| Formula | Space group | System | measured | Theory | Remark | Result |
|---|---|---|---|---|---|---|
| Ba2SrAl2As4 | C2/m | at 600 K | - | r2SCAN+rVV10 | - | frequency at which the normalised accumulated lattice thermal conductivity reaches 50% 44 1/cm; frequency at which the normalised accumulated lattice thermal conductivity reaches 90% 120 1/cm |
| Na3PuV2S6 | C2/m | - | - | r2SCAN meta-GGA | - | hole eff. mass (b direction) 2.1 m_e; mh* (9° from a*) 2.7 m_e; hole mass 9° off the c-axis 7.5 m_e |
| Mg2ZnN2 | I4/mmm | Gd on Zn's site, in equilibrium with the phases into which the crystal would decompose | - | r2SCAN with HSE06 band edges | - | formation energy E_f of the defect with charge 0 for a Fermi level at the top of the valence band 3.84 eV |
| WMo3 | C2/m | - | - | HSE06 hybrid DFT | - | mean atomic volume 15.5 Å^3/atom |
| amorphous Zr0.51Bi0.3Ti0.19O1.85 | - | - | - | r2SCAN+rVV10 | a learned potential made the glass; this method failed its lab check; its conductivities tend to be low | vibrational thermal conductivity at 100 K in the Allen–Feldman model 0.377 W/m-K; vibrational thermal conductivity at 150 K in the Allen–Feldman model 0.539 W/m-K; vibrational thermal conductivity at 200 K in the Allen–Feldman model 0.657 W/m-K; vibrational thermal conductivity at 250 K in the Allen–Feldman model 0.740 W/m-K; vibrational thermal conductivity at 400 K in the Allen–Feldman model 0.870 W/m-K; vibrational thermal conductivity at 500 K in the Allen–Feldman model 0.909 W/m-K |
| LaTiO2N | I212121 | - | - | r2SCAN + SOC | - | intrinsic carrier concentration at 900 K 1.7e+16 per cm³ |
| Pm-3m NdZn(110) on Fm-3m PbSe(110) | - | - | - | r2SCAN+rVV10 | - | shortest interatomic distance across the interface 2.45 Å |
| Rh2O3(II)-type In2O3 | - | +0.75% uniaxial strain along [010] | unstrained In2O3 (Ia-3): optical gap = 3.7 eV (roughly, the onset of strong absorption, above a weak onset, at an unstated temperature) | sX-LDA | - | calculated minimum direct energy gap 2.248 eV |
| Cu2GaSe2S | Cc | - | - | r2SCAN meta-GGA | - | orbital-resolved DOS at EF for Cu 3d (eV⁻¹ per Cu atom) 0.61; orbital-resolved DOS at EF for Ga 4s (eV⁻¹ per Ga atom) 0.009; orbital-resolved DOS at EF for Ga 4p (eV⁻¹ per Ga atom) 0.044; orbital-resolved DOS at EF for Se 4p (eV⁻¹ per Se atom) 0.55; orbital-resolved DOS at EF for S 3p (eV⁻¹ per S atom) 0.52 |
| Ba4Cu | Pm-3m | - | - | r2SCAN meta-GGA | - | average Bader volume of Ba 57.8 Å³; average Bader volume of Cu 46.7 Å³ |
| Li3N | P6/mmm | -1% biaxial strain in the (0001) plane | unstrained Li3N (P6/mmm): volume = 11.36 Å³/atom (diffraction) | r2SCAN meta-GGA | - | mean atomic volume 10.7 Å^3/atom |
| ZrPd4Pt3 | Immm | - | - | r2SCAN meta-GGA | - | calculated VBM–CBM gap 0.00 eV |
| CsNiBr3 | P63/mmc | (10-11) surface, ending in 0.5 Br (out of 2 Br) over half a plane of Ni, 1.5 Br (out of 2 Br) and CsBr | - | r2SCAN+U+rVV10 | - | energy of filled surface states above the top of the valence band 0.35 eV; energy separation of unfilled surface states below the conduction-band bottom 0.26 eV; mean tensile surface stress (τ11 + τ22)/2 0.1 N/m |
| CrMnRu | Imma | - | - | r2SCAN meta-GGA | - | reflectivity at 450 nm 64 %; reflectivity at 550 nm 64 %; reflectivity at 633 nm 67 %; reflectivity at 650 nm 68 % |
| 6H-BaTcO3 | P63/mmc | - | - | r2SCAN meta-GGA | - | maximum local spin magnetic moment μ_spin within a sphere 1.46 μB; mean spin-splitting energy over the uppermost 1 eV of the occupied bands 0.017 eV; mean spin-splitting energy over the first 1 eV of the unoccupied bands 0.010 eV; energy of the lowest competing magnetic order relative to the lowest altermagnetic order 51 meV per magnetic atom |
| Be2Zn3Se5 | R3m | - | - | PET-MAD-S 1.6+D3(BJ) (machine-learned potential) | - | mean atomic volume 20.2 Å^3/atom |
| CoAuO2 | P63/mmc | at 600 K | - | r2SCAN+U | - | κ-weighted median phonon group velocity for transport along the least conductive direction 2.3 km/s; median heat-carrier lifetime in the least thermally conductive direction 20 ps |
| Ni2AgIn2 | - | (0001)-oriented slab, about 10 Å thick (on the ordered crystal's own axes) | - | GGA-PBEsol | - | DOS near EF (about ±0.2 eV) 0.603 states/eV per atom |
| Tl3Er2ScTe6 | C2/m | - | - | r2SCAN+rVV10 | 4f levels left out | energy above the convex hull 3 meV per atom; mass per unit volume 7.45 g/cm³; ΔHf (incl. SOC) -1.131 eV per atom |
| TaPd6Cu5 | Cmmm | - | - | r2SCAN meta-GGA | - | unscreened plasma energy of the conduction electrons 4.26 eV; lowest of the three principal unscreened plasma energies 3.31 eV; −ε1/ε2 at 633 nm 0.11; fraction of incident sunlight absorbed by an opaque specimen 37 %; visible light transmission (VLT) through a 10 nm film 15 %; hyperbolic bandwidth 0.00 eV |
| Sr3EuN2I2 | P3m1 | - | - | r2SCAN+rVV10 | - | valence-band hole effective mass within the ab plane 46 m_e |
| TlInCd2F4Cl2 | I4mm | at 1 GPa | - | r2SCAN meta-GGA | - | lowest Γ-point phonon frequency excluding acoustic modes (imaginary reported as negative) 42.96 1/cm; direction-averaged optical dielectric constant 3.501; polarization-averaged long-wavelength refractive index 1.871 |
| Zn4SSeTe2 | Cm | - | - | vdW-DF3-opt2 | - | mean atomic volume 24.8 Å^3/atom |
| BiCu3O2(SeO3)2I | Pmmn | - | - | r2SCAN + SOC | - | μ₀M_spin 0.15 T |
| TiZn2Si | P4/mmm | - | - | GGA-PBEsol | - | compression modulus 130 GPa |
| CrSi2-type niobium digermanide (10-10) on trigonal AgScSe2 (10-10) | - | - | - | r2SCAN+rVV10 | - | shortest interatomic distance across the interface 2.50 Å; dipole potential step across the interface -1.10 eV |
| Cu3CrS4 | I-42m | - | - | r2SCAN meta-GGA | - | average Bader volume of Cu 13.0 Å³; average Bader volume of Cr 10.8 Å³; average Bader volume of S 22.8 Å³ |
| Mg2Ni3Ir | P63/mmc | - | - | r2SCAN meta-GGA | - | interband imaginary permittivity ε″ at 3 eV 14; interband imaginary permittivity ε″ at 5 eV 7.2 |
| Cs2As3 | Fmmm | - | - | r2SCAN+rVV10 | - | m*_DOS (electrons) 1.3 m_e; effective density of states in the conduction band at 300 K 3.7e+19 per cm³; energy distance from the lowest conduction band to the next 0.21 eV; effective mass (holes) 0.71 m_e; mh* (DOS) 0.77 m_e; 300 K effective density of valence-band states NV 1.7e+19 per cm³ |
| rutile (TiO2) | - | Ag(Ti) center | - | r2SCAN with HSE06 band edges | - | (-3/-2) defect level above the top of the valence band 1.86 eV; (-3/-2) defect level below the bottom of the conduction band 1.53 eV |
| CoRuAg14 | Cmmm | - | - | PET-OMat-S (machine-learned potential) | - | formation energy per atom 0.21 eV per atom |
| Sr4ZnIr3O12 | P-1 | - | - | r2SCAN meta-GGA | - | G 64 GPa; Young's modulus 170 GPa |